DFT results

| compound | space group | case | theory | remark | result | experiment |
|---|---|---|---|---|---|---|
| monoclinic InSe | C2/m, No. 12 | As$_{\mathrm{Se}}$ | DD-RSH-CAM | - | transition level ε(+1/-1) measured from the VBM 0.39 eV; transition level ε(+1/-1) measured down from the CBM 1.29 eV | - |
| Rh-Cu-Al compound RhCuAl$_{6}$ | P$\bar{6}$m2, No. 187 | - | LAK | - | N(E) within ~0.2 eV of E$_{F}$ 0.317 states/eV per atom | - |
| Cs2PdSb2 | Cmcm | - | r2SCAN+rVV10 | - | E$_{form}$ -0.62 eV per atom | - |
| C$_{19}$H$_{11}$Cl$_{2}$MnN$_{3}$ | P$\bar{1}$, No. 2 | - | r2SCAN+rVV10 | - | EFG V$_{zz}$ (Mn) -3.32 ×10²¹ V/m²; asymmetry parameter η of the Mn EFG tensor 0.39; absolute value of the nuclear quadrupole coupling constant of manganese 26.5 MHz; highest NQR transition frequency for Mn 7.73 MHz | - |
| leningradite (PbCu$_{3}$V$_{2}$O$_{8}$Cl$_{2}$) | - | - | r2SCAN+U | - | formation energy relative to the convex hull 0.0 meV/atom; mass density 4.99 g/cm^3; ΔH$_{f}$ (incl. SOC) -1.580 eV per atom | density = 4.97 g/cm³ (leningradite, single crystal, calculated from X-ray cell) |
| ordered Hf$_{0.5}$Ti$_{0.5}$O$_{2}$ | P2/c, No. 13 | - | r²SCAN | - | hafnium phonon band centre 147 cm^-1; titanium phonon band centre 337 cm^-1; oxygen phonon band centre 464 cm^-1 | - |
| Gd$_{2}$InO$_{2}$ (gadolinium indium oxide) | I4/mmm, No. 139 | - | MVS | - | N(E) within ~0.2 eV of E$_{F}$ 0.390 states/eV per atom; spin polarization P close to the Fermi level 61.10 %; maximum atom-resolved spin moment 6.728 μ_B | - |
| Fe-Ni-Cu compound FeNi$_{2}$Cu | R$\bar{3}$m, No. 166 | - | r²SCAN | - | volume per atom 11.1 A^3/atom | - |
| film of LiPb(10$\bar{1}$1) (R$\bar{3}$m) on Ba$_{2}$ZrS$_{4}$(001) (I4/mmm) | - | - | r2SCAN+rVV10 | - | smallest cross-interface atomic separation 2.40 Å; interface dipole Δ -0.03 eV | - |
| CsAgO | I4/mmm | Sm on Ag's site | DD-RSH-CAM | further charges may be stable; 4f levels left out | transition level ε(+2/+1) measured from the VBM 2.32 eV; transition level ε(+2/+1) measured down from the CBM 1.99 eV; transition level ε(+1/0) measured from the VBM 3.41 eV; transition level ε(+1/0) measured down from the CBM 0.90 eV | - |
| K2SnP2O7 | P21/c | - | r²SCAN | - | electron effective mass m$_{n}$* (density of states) 2.4 m_e; N$_{c}$ at room temperature 9.6e+19 cm^-3; energy offset of the second conduction band from the first 0.00 eV; hole eff. mass 25 m_e; DOS effective mass m*$_{DOS}$ (holes) 19 m_e; effective density of states at the valence band edge at room temperature 2.1e+21 cm^-3 | - |
| NbPtSi (niobium platinum silicide) | Pnma, No. 62 | - | DFT-LDA | - | volume per atom 14.7 A^3/atom | volume = 15.00 Å³/atom (diffraction) |
| Ti4N4At3Br | Fmm2 | - | optB86b-vdW | - | theoretical bandgap 0.00 eV | - |
| AlPO4-31 | R-3 | - | r²SCAN | - | EFG V$_{zz}$ (Al) 0.63 ×10²¹ V/m²; asymmetry parameter η of the Al EFG tensor 0.55; absolute value of the nuclear quadrupole coupling constant of aluminum 2.24 MHz; highest NQR transition frequency for Al 0.639 MHz; EFG V$_{zz}$ (P) 1.04 ×10²¹ V/m²; asymmetry parameter η of the P EFG tensor 0.53 | - |
| Sc$_{7}$AsS$_{5}$ | Cmcm, No. 63 | - | r²SCAN | - | plasma energy 2.31 eV; rms electron group velocity at E$_{F}$ 2.76 ×10⁵ m/s; resistivity–mean free path product (ρλ) 27.1 ×10⁻¹⁶ Ω m²; lowest Drude plasma frequency 1.93 eV; ω$_{p}$,max 2.54 eV; ρλ product along the best axis 23.3 ×10⁻¹⁶ Ω m² | - |
| Ca$_{2}$MnAs$_{2}$ (calcium manganese arsenide) | Cmc2$_{1}$, No. 36 | - | r2SCAN and PBEsol+U | - | band center of the strongest IR absorption 199 cm^-1; integrated molar absorption coefficient of the strongest IR band 401 km/mol; combined IR intensity of all vibrational modes 1568 km/mol; max. polar LO freq. 264 cm^-1 | - |
| Sb$_{2}$TeS$_{2}$ | C2/m, No. 12 | - | r2SCAN+rVV10 | - | effective hole mass parallel to b 0.28 m_e; hole mass parallel to the c-axis 3.3 m_e; hole effective mass perpendicular to the bc plane 20 m_e | - |
| TiSi$_{2}$ (titanium silicide) | P3$_{2}$12, No. 153 | Ni$_{\mathrm{Ti}}$, 1/9 substitution | DFT-LDA | doubtful: it includes the strain energy of another functional's geometry | substitutional energy 1.94 eV | - |
| La2O3 | P-3m1 | Cu migration by the interstitial mechanism, hexagonal, charge +2, unpaired electrons: 1 | HSE | The lowest form's or the saddle's largest moves, in the smaller cell and then in HSE06, add up to over 0.8 Å, so HSE06's value is less sure | migration barrier within the (0 0 1) plane 0.46 eV | - |
| Mg4Rh3Pd | I4/mmm | - | r²SCAN | - | ρλ figure of merit along the worst transport axis 10.9 ×10⁻¹⁶ Ω m² | - |
| IrWSe$_{4}$ (iridium tungsten selenide) | Cm, No. 8 | - | HSE | - | theoretical monolayer energy gap 1.39 eV | - |
| SrAu$_{2}$SnSe$_{3}$S | P1, No. 1 | - | r²SCAN | - | hole effective mass (harmonic mean over directions) 0.744 m_e | - |
| Sr21La6O26 | Imm2 | - | r²SCAN | - | E$_{form}$ -2.88 eV per atom | - |
| L12 TiRh$_{3}$ | - | (110) plane strained biaxially by +3.6% | HSE12s | doubtful: the k-mesh, or the interpolation on it, may be too coarse | N(E) within ~0.2 eV of E$_{F}$ 0.595 states/eV per atom | - |